r2SCAN predicts that Pd2PuO6 (space group P-31m) has a magnitude of the Pu spin magnetic moment with spin-orbit coupling of 3.31 μ_B.

r2SCAN predicts that rhombohedral silver fulminate (AgCNO) has a CBM effective mass of 1.90 m0.

PBEsol predicts that Li2CdSnS4 (space group I-42m) (-1.5% (001) biaxial strain) has a lowest Γ-point phonon frequency excluding acoustic modes (imaginary reported as negative) of 69.26 cm^-1, a mean high-frequency relative permittivity of 5.256, a zero-frequency electronic refractive index (directional average) of 2.293 and a ne − no of -0.082.

r2SCAN predicts that a dilute Au impurity in Zr3Zn3N (space group Fd-3m) (remark: it replaces Zn; with a chemical potential of -0.44 eV for the replaced atom) has a dissolution energy from the elemental solute of -1.01 eV.

HSE06 predicts that Ba6Y3Cu6Co3O22 (space group P2/m) has a highest Co on-site moment magnitude within atom-centered spheres of 2.56 μ_B, a highest Cu on-site moment magnitude within atom-centered spheres of 0.72 μ_B and a highest O on-site moment magnitude within atom-centered spheres of 0.19 μ_B.

HSE06+BSE predicts that CuBC4N4 (copper(I) tetracyanoborate) (space group P-43m) has a lowest direct exciton binding energy of 1.561 eV, a lowest bright exciton energy of 3.493 eV and a n_BSE(589 nm) of 1.964.

r2SCAN predicts that Hf2RuZn (space group P4/mmm) has a Ru quadrupolar coupling magnitude of 18.9 MHz, a highest Ru NQR frequency of 5.66 MHz, a principal EFG component Vzz at the Zn site of -0.82 ×10²¹ V/m², an asymmetry parameter of the electric field gradient at Zn of 0.00, a Zn quadrupolar coupling magnitude of 2.43 MHz and a highest Zn NQR frequency of 0.730 MHz.

r2SCAN predicts that SrB2S4 (space group P21/c) has an average Bader volume of Sr of 19.4 Å^3, an average Bader volume of B of 3.6 Å^3 and an average Bader volume of S of 26.6 Å^3.

r2SCAN gives SrTaSb2 (space group R-3m) an E_form of -0.43 eV/atom.

r2SCAN predicts that AgCrZrSe4 (space group Imma) has an E_hull of 14 meV per atom, a cohesion energy of 4.16 eV/atom and a density of 5.66 g/cc.

rev-vdW-DF2 predicts that HP1-silicon disulfide (space group P21/c) has a V/N of 22.6 Å³ per atom. In the lab, SiS2 (I-42d) shows a volume of 21.34 Å³/atom (diffraction).

PBEsol+DMFT gives Hf2Nb2CN2 (space group Imm2) a maximum PM-phase persistent d-shell moment of 0.108 μ_B and a maximum equal-time d-shell moment of 1.682 μ_B.

r²SCAN+D3(BJ) gives TiReS2Te2 (space group P3m1) a lowest Γ-point phonon frequency excluding acoustic modes (imaginary reported as negative) of 24.69 cm^-1.

r²SCAN with HSE06 band edges predicts that O on the Cl site in Na3OCl (space group Pm-3m) has a trap level Et − Ev (0/-1) of 1.40 eV and a trap depth Ec − Et (0/-1) of 2.18 eV.

r2SCAN gives the (011) surface plane of Ta2Nb3O12 (space group Pbcn) (remark: perhaps lowered by a distortion) an E_surf of 0.71 J/m².

r2SCAN gives Ni2Rh2AsP (space group P4mm) a bare plasma frequency ωpl of 3.34 eV, an rms Fermi velocity ⟨v_F²⟩^(1/2) of 6.46 ×10⁵ m/s, a resistivity–mean free path product (ρλ) of 29.7 ×10⁻¹⁶ Ω m², a min. plasma freq. of 2.94 eV, a largest principal plasma frequency of 3.52 eV and an electrical resistivity times electron mean free path (ρ·λ) for transport along the best axis of 27.1 ×10⁻¹⁶ Ω m².